K$_2$GeSe$_3$ [No. 2], interstitial H atom (H$_\text{i}$), at the chemical potential limit most favorable to the defect by r²SCAN+rVV10 with HSE06 band edges → defect formation energy ΔH$_D$,q (q = +1, E$_F$ = E$_V$) 0.08 eV, defect formation energy ΔH$_D$,q (q = 0, E$_F$ = E$_V$) 1.85 eV, defect formation energy ΔH$_D$,q (q = -1, E$_F$ = E$_V$) 3.04 eV
MgMnVP$_2$O$_8$F$_2$ [No. 1] by r²SCAN+U → energy above the ground-state hull 61 meV atom⁻¹, mass density 3.26 g/cm3
Gd4O4(BO3)Cl [P21/c] by an estimate of Ce³⁺'s light (PBEsol ΔSCF and a learned potential's force constants, scaled to measurement) → estimated Ce³⁺ 5d→4f emission energy 2.97 eV
CrAlF6 [R-3] by LMBJ → highest spin magnetic moment among all atomic sites 2.740 μB
Cd$_2$HgTe$_3$ [No. 36], antisite Te on the Cd sublattice (Te$_\text{Cd}$) by r²SCAN+rVV10 with HSE06 band edges → number of singly occupied orbitals in the +2 charge state 0.00, number of singly occupied orbitals in the +1 charge state 1, number of singly occupied orbitals in the 0 charge state 0.00, number of singly occupied orbitals in the -2 charge state 0.00
amorphous Hf0.9Sr0.1O1.9 on 4H-SiC by r²SCAN (remark: a learned potential made the glass) → gate insulator density ρ$_{ins}$ 8.561 g/cm3, electronic dielectric constant of the gate insulator 3.993
RuIr$_5$Ta$_2$Si$_4$ [No. 139] by TM (remark: doubtful: it includes the strain energy of another functional's geometry) → formation energy from the elements -0.68 eV/atom
RhSrO$_6$I [No. 149] by GGA-PBEsol → directionally averaged hole effective mass (harmonic mean) 2.671 mₑ, isotropic shear modulus μ (Hill approximation) 45.86 GPa, E$_{Hill}$ 119.6 GPa, elastic modulus C$_{11}$ 216.3 GPa, elastic modulus C$_{12}$ 111.5 GPa